First-principles data

Within r2SCAN+rVV10, KMgPuBr6 (potassium magnesium plutonium bromide) [P-31c, trigonal] is found to have a formation energy per atom of -1.9 eV atom⁻¹.
Cr2MoSiO6 [P1, triclinic] was studied in HSE06, where its calculated direct gap Eg^dir equals 2.45 eV.
Within r2SCAN, Sc2CoP (scandium cobalt phosphide) [P2_1/m, monoclinic] is found to have a L* value of 80, an a* coordinate in CIELAB color space of -1, a b* (CIELAB color) of 5 and a C* of 5.
Within r2SCAN, YAgAl [C2/m] is found to have an unscreened plasma frequency of 3.79 eV, an rms electron group velocity at EF of 4.93 ×10⁵ m/s, a resistivity–mean free path product (ρλ) of 18.3 ×10⁻¹⁶ Ω m², a minimum plasma energy ħω_p of 3.07 eV, a largest principal value of ωp of 4.29 eV and a resistivity scaling figure of merit ρλ for the best axis of 14.9 ×10⁻¹⁶ Ω m².
C incorporated on the As sublattice (C(As)) in Mg2Si2AsP3 [C2, monoclinic] (in the growth limit that most favours this defect) was studied in r2SCAN with HSE06 band edges (remark: further charges may be stable), where its formation energy in the -1 charge state with the Fermi level at the valence band maximum equals 3.35 eV.
SOF2 [P2_1/c, monoclinic] was studied in HSE06, where its calculated direct gap Eg^dir equals 6.95 eV and its calculated band gap with SOC equals 6.91 eV.
the Fe-Pd compound Fe4Pd5 [I4/mmm, tetragonal] was studied in r2SCAN, where its hyperbolic bandwidth equals 0.00 eV, its CIELAB chroma equals 1, its CIE 1976 lightness (L*) equals 83, its CIE a* equals 0.00, its b* equals 1 and its smallest principal value of ħω_p equals 5.68 eV.
alpha-GaF3 was studied in r2SCAN, where its bulk elastic modulus equals 44 GPa. Experiment gives GaF3 (R-3c) a bulk modulus of 28 GPa (powder, angle-dispersive X-ray diffraction up to 10 GPa).
Within HSE06, Cu in an interstitial position (Cu(i)) in HfI4 (hafnium iodide) [C2/c, monoclinic] is found to have a (+1/0) thermodynamic transition level above the valence band edge of 2.35 eV, a (+1/0) thermodynamic transition level below the conduction band edge of 0.51 eV, a (0/-1) thermodynamic transition level above the valence band edge of 2.64 eV and a (0/-1) thermodynamic transition level below the conduction band edge of 0.23 eV.
Ce3ZnAlS7 (cerium zinc aluminum sulfide) [P6_3, hexagonal] (temp. 600 K) was studied in r2SCAN, where its κ_lat equals 0.92 W/(m K), its lattice contribution to thermal conductivity in the isotopically pure limit equals 0.93 W/(m K), its phonon thermal conductivity for a grain size of 100 nm equals 0.79 W/(m K), its lattice contribution to the thermal diffusivity equals 0.52 mm²/s, its volumetric heat capacity at constant volume equals 1.77 MJ/(m³ K) and its heat-capacity-weighted phonon–phonon linewidth in per cent of frequency equals 4.5.
Within r2SCAN+U, K4U3NbO12 (potassium uranium niobium oxide) [Im-3m, cubic] is found to have an average electron effective mass of 4.50 mₑ.
The (0001) facet of TiAuB (titanium gold boride) [P-3m1, trigonal] was studied in r2SCAN, where its γ_surf equals 0.9 J/m².
A neutral Cu-on-Mn antisite (Cu(Mn)) in stannite-type CuMn2InSe4 (32-site supercell) was studied in PBEsol, where its net spin magnetization integrated over the cell equals 4 μB and its max. atomic spin moment ms equals 4.025 μB.
Within r2SCAN with HSE06 band edges, Mn incorporated on the Mg sublattice (Mn(Mg)) in Mg3WO6 (magnesium tungsten oxide) [R-3, rhombohedral] (in the growth limit that most favours this defect) (remark: further charges may be stable) is found to have a formation energy in the +2 charge state with the Fermi level at the valence band maximum of -4.94 eV, a formation energy in the +1 charge state with the Fermi level at the valence band maximum of -2.77 eV and a formation energy in the 0 charge state with the Fermi level at the valence band maximum of -0.07 eV.
Within HSE06, Sb2Te3 [P6_3mc, hexagonal] is found to have a calculated E_gap of 0.5 eV. When Sb2Te3 (rhombohedral, R-3m) is measured, the band gap is 0.3 eV.
TaS5 (tantalum sulfide) [P2_1/m, monoclinic] was studied in r2SCAN + SOC (remark: The undoped crystal's own electrons and holes change the coefficient by 10 μV/K or more up to 10²¹ per cm³ at 300 K, up to 10²¹ at 600 K and up to 10²¹ at 900 K, and the second set's often at heavier doping and lower temperature too. Those values, of which some even have their sign reversed, hang on the overlap, and on giving electrons and holes the same relaxation time. r2SCAN can close a real gap. HSE06 gives these bands no gap), where its smallest eigenvalue of the σ/τ tensor at zero doping and 300 K equals 13 ×10¹⁸ per Ω m s, its smallest eigenvalue of the σ/τ tensor at zero doping and 600 K equals 13 ×10¹⁸ per Ω m s and its smallest eigenvalue of the σ/τ tensor at zero doping and 900 K equals 13 ×10¹⁸ per Ω m s.
the Ti-Cu-Ni-Al compound TiCuNiAl [F-43m, cubic] was studied in r2SCAN, where its density equals 6.337 g cm⁻³, its mean NN distance equals 2.560 Å, its avg. distance from Cu to its 8 NNs equals 2.560 Å and its avg. distance from Ni to its 8 NNs equals 2.560 Å.
Within r2SCAN, ScZrTi2Bi2 [I4mm] is found to have an electronic density of states at the Fermi level N(EF) of 0.52 per eV per atom.
The (110) surface of CoTa2O6 [P42/mnm] (ending in 2 O over O) was studied in r2SCAN+U, where its position of filled surface states above the valence band edge equals 0.71 eV and its azimuthally averaged tensile surface stress equals 0.6 N/m.
Co3As2O6 [Pbam, orthorhombic] was studied in r2SCAN+U, where its bulk elastic modulus equals 51 GPa.
Within r2SCAN, Y2Ti4O11 (yttrium titanium oxide) [C2/c, monoclinic] is found to have a non-SOC r2SCAN band gap of 3.65 eV.
CaAlH5 (calcium aluminum hydride) [P2_1/c, monoclinic] (temp. 600 K) was studied in r2SCAN, where its third-order anharmonic force in classically sampled thermal configurations as a percent of the harmonic force equals 26, its four-phonon percentage of the total scattering rate of heat-carrying phonons equals 15 and its off-diagonal contribution to lattice thermal conductivity in percent equals 30.
AlSc2Hf [P4/mmm] was studied in PBEsol (remark: without LO-TO splitting), where its ω_max(Γ) equals 272 1/cm.
Y2MnV3Al4C2 [Fmmm, orthorhombic] was studied in rMS-RPBEl (remark: not the ground state), where its DOS within ~0.4 eV of EF equals 0.494 states/eV per atom, its spin polarisation in the vicinity of the Fermi level equals -4.07 % and its max. atomic spin moment ms equals 2.633 μB.
Within r2SCAN+U, EuMn2O5 (europium manganese oxide) [Pbam, orthorhombic] is found to have a (ρλ)_max (worst transport axis) of 400 ×10⁻¹⁶ Ω m² and a spin polarization of the current of 100 %.
the V-Pd-Ag compound V2PdAg [P4/mmm, tetragonal] was studied in HSEsol, where its DOS within ~0.2 eV of EF equals 0.637 states/eV per atom, its average Fermi velocity equals 4.084 10⁵ m/s, its Hill shear modulus equals 87.52 GPa, its Hill Young's modulus EH equals 229.8 GPa, its C11 equals 273.4 GPa and its C12 equals 224.0 GPa.
Within r2SCAN, the Pd-Pt-Zn compound PdPt4Zn5 [P4/mmm, tetragonal] is found to have an electronic density of states at the Fermi level N(EF) of 0.20 per eV per atom.
Within r2SCAN, Ca4Ta2O9 (calcium tantalum oxide) [P-3c1, trigonal] is found to have a mean atomic volume of 13 Å3/atom.
Within r2SCAN, the Sc-Zr-Nb compound Sc14ZrNb [Amm2, orthorhombic] is found to have a formation energy per atom of 0.1 eV atom⁻¹.
FeAsTe [P2_1/c, monoclinic] ([010] axis strained uniaxially by -2%) was studied in HSE06 (remark: without LO-TO splitting), where its ω_max(Γ) equals 356 1/cm.
Within SCAN+rVV10, Li2SnGeS4 [Cm] (-1.5% biaxial strain in the (100) plane, other dimensions held) (remark: doubtful) is found to have an orientationally averaged effective hole mass (harmonic average) of 0.636 mₑ.
HfTi4S4Se6 [P3m1, trigonal] was studied in r2SCAN+rVV10, where its DOS within ~0.4 eV of EF equals 0.286 states/eV per atom.